Within r²SCAN, NiTiO3 (C2/m) (remark: the magnetic order is undecided) is found to have a maximum on-site magnetic moment of 1.64 Bohr magnetons, a magnetization of 0.42 T and a ferromagnetic stabilization energy relative to the lowest competing magnetic order of 0.0 meV per magnetic atom. Experiment gives NiTiO3 (trigonal, R-3) an ordered moment of 2.2 μB (for Ni, 4.2 K). Experiment gives NiTiO3 (R-3) a saturation moment per atom of 0.446 μB (in a saturating field, 1.5 K, pulsed-field magnetisation).

ScCrNbO6 (P-31c) was studied in r2SCAN+U, where its slope of E_g versus pressure equals 2.1 meV/GPa, its calculated change in band gap per unit volumetric strain equals -0.38 eV, its calculated dE_g^dir/d ln V equals -0.27 eV, its d(log moment)/d(log volume) equals 0.42 and its bulk modulus equals 182 GPa.

Within r2SCAN+rVV10, NaSnN (P63mc) is found to have a formation enthalpy of -0.23 eV atom⁻¹.

Within GGA-PBEsol, In3Se2S2 (C2/m) is found to have a formation enthalpy of -0.50 eV atom⁻¹.